Calculated properties

At the hybrid DFT (HSE06) level, MgMn2O(PO4)2 (space group Pnma) shows a calculated minimum direct energy gap of 2.83 eV.
At the r2SCAN+rVV10 level, C20H39N5O7 (space group P1) shows a calculated minimum direct energy gap of 4.78 eV.
At the hybrid DFT (HSE06) level, Tl2BeBr4 (space group P21/m) shows a calculated minimum direct energy gap of 4.21 eV, a calculated E_g (with SOC) of 3.80 eV and a calculated min. direct gap (incl. SOC) of 3.89 eV.
At the hybrid DFT (HSE06) level, Ba3CaSb2O9 (space group C2/c) shows a calculated minimum direct energy gap of 5.25 eV, a calculated E_g (with SOC) of 5.26 eV and a calculated min. direct gap (incl. SOC) of 5.26 eV.
At the r2SCAN0 level, Cs2AgBiCl6 double perovskite (space group Fm-3m) (structure relaxed with r2SCAN+rVV10) shows a calculated minimum direct energy gap of 4.81 eV.
At the hybrid DFT (HSE06) level, Rb2AgH3 (space group Fmmm) shows a calculated minimum direct energy gap of 2.71 eV and a calculated E_g (with SOC) of 2.29 eV.
According to hybrid DFT (HSE06), LiAlP2S6 (space group C2/c) has a calculated minimum direct energy gap of 3.85 eV and a calculated E_g (with SOC) of 3.68 eV.
According to r2SCAN+U, MnPaF6 (space group R-3) has a calculated minimum direct energy gap of 1.75 eV and a calculated E_g (with SOC) of 1.51 eV.
According to r2SCAN+rVV10, C6H8AuCl5N4 (space group C2/c) has a calculated minimum direct energy gap of 1.99 eV and a calculated E_g (with SOC) of 2.00 eV.
According to r2SCAN+rVV10, RbNa2LiCl4 (space group Cmcm) has a calculated minimum direct energy gap of 5.86 eV.
At the hybrid DFT (HSE06) level, LiBaAs (space group P-6m2) shows a calculated minimum direct energy gap of 1.22 eV.
At the DFT (r2SCAN) level, Tl2BaO4 (space group Fd-3m) shows a calculated minimum direct energy gap of 1.18 eV and a calculated E_g (with SOC) of 1.06 eV.
According to hybrid DFT (HSE06), alpha-SnSe has a calculated minimum direct energy gap of 1.07 eV and a calculated E_g (with SOC) of 0.90 eV. Measurements on it find a smallest direct gap of 1.3 eV and a band gap of 0.88 eV (polycrystal, 95% dense, UV-Vis-NIR reflectance).
At the GW (G₀W₀@r2SCAN) level, KTaB2O6 (space group Pmn21) shows a calculated minimum direct energy gap of 6.72 eV, a quasiparticle weight at the valence band maximum of 0.77, a CBM quasiparticle weight Z of 0.82, a calculated E_g (with SOC) of 6.31 eV and a calculated min. direct gap (incl. SOC) of 6.66 eV.
According to hybrid DFT (HSE06), K3BeF5 (space group I4/mcm) has a calculated minimum direct energy gap of 8.64 eV and a calculated E_g (with SOC) of 8.62 eV.
At the hybrid DFT (HSE06) level, NiAsO4 (space group I41md) shows a calculated minimum direct energy gap of 1.55 eV.
At the hybrid DFT (HSE06) level, BaYMnO4 (space group Pnma) shows a calculated minimum direct energy gap of 1.99 eV.
According to DFT (r2SCAN), UNp4S10 (space group I4/m) has a calculated minimum direct energy gap of 0.41 eV.
At the hybrid DFT (HSE06) level, GeSiSe3 (space group P21/c) shows a calculated minimum direct energy gap of 2.50 eV.
At the hybrid DFT (HSE06) level, C3H10CdNO7P (space group Cc) shows a calculated minimum direct energy gap of 6.63 eV and a calculated E_g (with SOC) of 6.50 eV.
According to hybrid DFT (HSE06), LiLa4CoO8 (space group Cmmm) has a calculated minimum direct energy gap of 3.51 eV.
According to DFT (r2SCAN), CaYAgSe3 (space group C2/m) has a calculated minimum direct energy gap of 0.98 eV.
At the hybrid DFT (HSE06) level, BaHo2NiO5 (space group Immm) (remark: 4f levels left out) shows a calculated minimum direct energy gap of 3.88 eV.
According to CAM-B3LYP, wurtz-kesterite Li2ZnSnSe4 (structure from r2SCAN relaxation) has a calculated minimum direct energy gap of 5.11 eV. Experiment gives Li2ZnSnSe4 (Pc) a band gap of 1.87 eV (monoclinic).